{"formula": "Nb2VMn3", "sg": "P4/mmm, no. 123", "case": "+3% biaxial strain in the (110) plane, other dimensions held", "xc": "r²SCAN", "lowest q = 0 optical phonon frequency ν_opt (minus sign if imaginary) [cm⁻¹]": 95.57}
{"formula": "Sc3C2Sb", "sg": "P63/mmc", "xc": "r²SCAN", "K [GPa]": 96.1}
{"formula": "AgMgGaTe3", "sg": "Cc, no. 9", "xc": "r²SCAN", "ρ [g/cc]": 5.09, "energy above the convex hull of competing phases [meV/atom]": 23, "cohesive energy per atom [eV/atom]": 2.93}
{"formula": "ScMgRhIn3", "sg": "Pmma", "xc": "r²SCAN", "real part of the relative permittivity at 633 nm": -1.4, "Im(ε) at 633 nm": 30}
{"formula": "rutile SnO2", "case": "Al_Sn–N_O pair", "xc": "HSE06", "remark": "Al_Sn–N_O(+3) has rearranged away from the named sites", "μ_spin(q = +3) [Bohr magnetons]": 1}
{"formula": "EuPtSi", "sg": "P213", "xc": "r²SCAN", "number of electrons in occupied 5d states per Eu atom": 1.6, "band center ε_5d − EF of occupied Eu states [eV]": -2.99, "number of electrons in occupied 4f states per Eu atom": 6.8, "band center ε_4f − EF of occupied Eu states [eV]": -0.27, "number of electrons in occupied 5d states per Pt atom": 9.0, "band center ε_5d − EF of occupied Pt states [eV]": -4.03}
{"formula": "WMoSe3Te", "sg": "P-6m2", "case": "neutral Te-on-W antisite, 48-atom cell, from the pure elements", "xc": "r²SCAN", "remark": "doubtful: it includes the strain energy of another functional's geometry", "defect formation enthalpy ΔHf [eV]": 5.28}
{"formula": "Ta5S2", "sg": "I4/mmm, no. 139", "xc": "rev-vdW-DF2", "ρ [g/cc]": 13.60, "energy above the convex hull of competing phases [meV/atom]": 27, "Fermi-level density of states [per eV per atom]": 0.43}
{"formula": "Ce3Ti2N6", "sg": "I4/mmm", "xc": "r²SCAN", "formation energy relative to the convex hull [meV/atom]": 0.0, "cohesive energy per atom [eV/atom]": 6.31, "ρ [g/cc]": 6.67}
{"formula": "Dy2Ni12As7", "sg": "P-6, no. 174", "xc": "r²SCAN", "average net Bader charge per Dy atom [e]": 1.62, "average net Bader charge per Ni atom [e]": 0.04, "average net Bader charge per As atom [e]": -0.53}
{"formula": "Heusler ScCu2In", "sg": "Fm-3m, no. 225", "xc": "PET-OMAD-S (machine-learned potential)", "V/N [A^3/atom]": 15.7, "expt.": "volume 16.09 Å³/atom (diffraction)"}
{"formula": "Ba4MgSi2N6", "sg": "Fddd, no. 70", "case": "at 300 K", "xc": "r²SCAN", "a-axis phonon thermal conductivity κph [W/m·K]": 5.3, "lattice thermal conductivity along the b axis [W/m·K]": 1.4, "κ_lat (c axis) [W/m·K]": 2.0}